## CaF2-type CoSi2, under 10 GPa pressure
r²SCAN results
lowest optical phonon frequency at Γ (imaginary shown as negative): 371.9 cm^-1
electron-phonon mass enhancement parameter λ: 0.358
average distance an electron travels between collisions at 300 K: 12.55 nm

## triclinic LiInI (P-1, no. 2), wavelength: 633, thickness: 10
r²SCAN results
b*: 1
chroma C*: 7
flat-surface absorptance averaged over the solar spectrum: 40 %
light transmittance τv of a layer of thickness 10 nm under daylight illumination: 68 %
width of the photon-energy range with indefinite permittivity: 1.72 eV
ΔR between polarizations at 633 nm: 38 points

## beta-cristobalite SiO2 (I-42d, no. 122), (001)-plane biaxial strain: +2%
PBEsol results
unit-cell parameter a: 5.102 Å
c lattice constant: 7.306 Å
mass per unit volume: 2.098 g/cm^3
nearest-neighbor distance averaged over all atoms: 1.620 Å
distance from oxygen to the closest atom in its first coordination shell: 1.620 Å
longest O–neighbour distance in the first coordination sphere: 1.620 Å
observed: unstrained SiO2 (phase not stated): density 2.65 g/cm³ (crystalline); unstrained SiO2 (β-cristobalite, I-42d): a = 5.07, c = 7.17 Å

## Sr2NiNbO6 (R-3)
r²SCAN results
mass per unit volume: 5.86 g/cm^3
energy above the convex hull of competing phases: 4 meV/atom
cohesion energy: 5.85 eV/atom
DOS at EF: 0.14 per eV per atom

## SrGa2I4 (C2/m)
r2SCAN+rVV10 results
net magnetization: 0.00 μB/atom

## orthorhombic Sr2LuNbO6 (Amm2, no. 38)
MACE-MPA-0 (machine-learned potential) results
lowest optical phonon frequency at Γ (imaginary shown as negative): 31.20 cm^-1

## cubic C (Fd-3m, no. 227), (001)-plane biaxial strain: +1%
GW (G0W0@PBE) results
calculated smallest direct gap: 7.081 eV
observed: unstrained C (diamond, Fd-3m): smallest direct gap 7.3 eV

## cubic HfPtSi (F-43m, no. 216)
vdW-DF-cx results
calculated band gap Eg: 1.31 eV

## GaP, doped with 10^17.7 cm⁻³ Mg, grown at 1000 °C with anion share 0.7
HSE (33% exact exchange) defect energies in mass action results
log₁₀ of the valence-band hole concentration in cm⁻³: 17.64
dopant supersaturation: -0.404 eV

## trigonal Ni9H (P-3m1, no. 164)
r²SCAN results
E_f: 0.01 eV/atom

## Au(100)/NiO/MgO heterostructure under 0.3% compressive strain
r2SCAN results
work function W: 3.02 eV
E_ordering: 117 meV
interfacial separation energy: 0.767 J/m2

## Nb5S8 (R3m)
PBE results
V/N: 18.6 Å3/atom

## rhombohedral BiSiTe3 (R-3, no. 148)
r2SCAN+rVV10 results
calculated band gap Eg: 1.03 eV
observed: band gap 0.25 eV (infrared absorption edge)

## Li3ScBr4Cl2 (C2)
HSE06 results
calculated minimum vertical gap between the valence and conduction bands: 4.59 eV

## monoclinic Si5C3 (Cm, no. 8), under +2.25% shear between [001] and [010]
r²SCAN results
nearest-neighbor distance averaged over all atoms: 1.944 Å
distance from silicon to the closest atom in its first coordination shell: 1.871 Å
longest Si–neighbour distance in the first coordination sphere: 2.252 Å

## BaIrSb (I41md), no spin
r²SCAN results
mass per unit volume: 8.75 g/cm^3
cohesion energy: 4.56 eV/atom
DOS at EF: 0.441 per eV per atom

## PdSbTe (P213)
r²SCAN results
width of the photon-energy range with indefinite permittivity: 0.00 eV
chroma C*: 7
lightness in CIE L*a*b* colour space: 77
color coordinate a*: 2
b*: -7
minimum principal-axis plasma energy ħω_p,min: 3.70 eV

## hexagonal BAs (P-6m2, no. 187), freestanding sheet, layer number N = 1
LDA results
cleavage energy Ecl: 0.16 J/m2

## rhombohedral Cs3Li3As2 (R-3m, no. 166)
r2SCAN+rVV10 results
mass per unit volume: 3.55 g/cm^3
energy above the convex hull of competing phases: 24 meV/atom
cohesion energy: 2.30 eV/atom

## Rb (Im-3m), at 3 GPa
PBEsol results
bulk resistivity at room temperature: 5.6 μΩ-cm
observed: Rb (bcc, Im-3m) at ambient pressure: resistivity 12.5 μΩ cm (293.15 K)

## rhombohedral KScTe2 (R-3m, no. 166)
HSE06 results
calculated minimum vertical gap between the valence and conduction bands: 2.24 eV

## hexagonal CsBa2AsCl2 (P-6m2, no. 187), uniaxial ε_[11-20] = +2.25%, ε⊥ = 0
PBE results
remark: doubtful
average high-frequency dielectric constant: 4.665

## orthorhombic LiOsO2F2 (Pnc2, no. 30)
r²SCAN results
mass per unit volume: 6.97 g/cm^3
energy above the convex hull of competing phases: 72 meV/atom
cohesion energy: 4.79 eV/atom

## trigonal CaCuInP2 (P3m1, no. 156)
HSE06 results
calculated minimum vertical gap between the valence and conduction bands: 0.65 eV
mass per unit volume: 4.46 g/cm^3

## hexagonal Ta2WCN2 (P-6m2, no. 187)
PBEsol results
calculated band gap Eg: 0.00 eV

## rhombohedral CaLaH5 (R3m, no. 160)
r²SCAN results
mass per unit volume: 3.60 g/cm^3
cohesion energy: 3.19 eV/atom

## orthorhombic AgCrO4 (Cmcm, no. 63)
r2SCAN+U results
E_f: -1.14 eV/atom

## KVN2 (P4/nmm)
r2SCAN+rVV10 results
mass per unit volume: 3.43 g/cm^3
energy above the convex hull of competing phases: 31 meV/atom
cohesion energy: 4.82 eV/atom
DOS at EF: 0.02 per eV per atom

## orthorhombic Rb2ZnSnTe4 (Fddd, no. 70)
r2SCAN+rVV10 results
calculated minimum vertical gap between the valence and conduction bands: 1.05 eV

## RbFeS2 (Immm)
HSE06 results
calculated band gap Eg: 2.42 eV

## rhombohedral LaTiO3 (R-3c, no. 167)
PBE results
mass per unit volume: 6.27 g/cm^3
energy above the convex hull of competing phases: 31 meV/atom
cohesion energy: 6.97 eV/atom
DOS at EF: 0.48 per eV per atom

## orthorhombic RbYZnTe3 (Cmcm, no. 63)
PBE results
E_f: -1.10 eV/atom